First-principles data

Compound	Space group	System	Functional	Remark	Result	lab value
gallium arsenide (GaAs)	-	+2.25% shear deformation between [110] and [001]	PBE	doubtful: the gap is so narrow that the bands may be inverted	hole effective mass (harmonic mean over directions) 0.059 m_e	unstrained GaAs (F-43m): hole mass = 0.5 m_e (averaged)
zinc-blende CdTe	F-43m	-1.5% biaxial strain in the (110) plane	PBEsol	-	hole effective mass (harmonic mean over directions) 0.159 m_e; G_Hill 13.79 GPa; Young's modulus E in the Hill approximation 37.52 GPa; E_strain 3.231 meV per atom; ⟨σ_∥⟩ (tension positive) -0.977 GPa	unstrained CdTe (F-43m): hole mass = 0.72 m_e, shear modulus = 14.2 GPa, Young's modulus = 35.9 GPa (ceramic, 298 K, hot pressed)
AgMoO₂(AsO₄)	Pca2₁	-	r2SCANh	-	enthalpy of formation -1.42 eV/atom	-
U₂MoOsC₄	Pmn2₁	-	r2SCAN	the crystal is unstable	energy liberated by reaction with solid H2O 3.35 eV per molecule	-
Li2Cd2Zn	R-3m	-	PBEsol	-	mass per unit volume 6.06 g/cm³; density of states at the Fermi level 0.28 per eV per atom	-
RbSb₃O₄I₂	P1	-	r2SCAN	-	magnetic moment per atom 0.00 μB per atom	-
Nb3SiB5	P-62m	-	r2SCAN	-	magnetic moment per atom 0.00 μB per atom	-
boron nitride (BN)	P6̄m2	sheet, 3L	LDA	-	energy of cleavage 0.19 J/m²	-
ordered Mg₀.₅Zn₀.₅O	R3̄m	-1% isotropic strain within the (0001) plane	RPBE	-	atomic volume 10.1 Å³/atom	-
SnAu₅	F4̄3m	-	PET-OMat-S (machine-learned potential)	-	enthalpy of formation 0.04 eV/atom	SnAu5 (ζ′, hcp, R32): formation enthalpy = -34.8 kJ/mol
AuCu2In	P-3m1	-	LDA+SOC	-	computed E_gap 0.00 eV	-
SbNbN₂Cl₂	R3m	sheet, 1L	PBE+D3(BJ)	-	energy of cleavage 0.29 J/m²	-
RuS2	P42/mnm	-	PBE	-	atomic volume 17.5 Å³/atom	RuS2 (Pa-3): volume = 14.72 Å³/atom (diffraction)
Si, doped with 10^17.1 cm⁻³ B, grown at 1200 °C	-	-	VASP (PBEsol with hybrid band edges)	-	log10 p (cm^-3) 17.08; acceptor energy level 0.0274 eV; dopant supersaturation -1.05 eV	-
AlCo₂Ag	P4/mmm	-	PBEsol	-	lowest ω_opt(Γ) (< 0 if imaginary) 87.35 1/cm	-
1T-platinum ditelluride	-	-	r2SCAN+D4	-	E_exfol 23.1 meV/Å²	-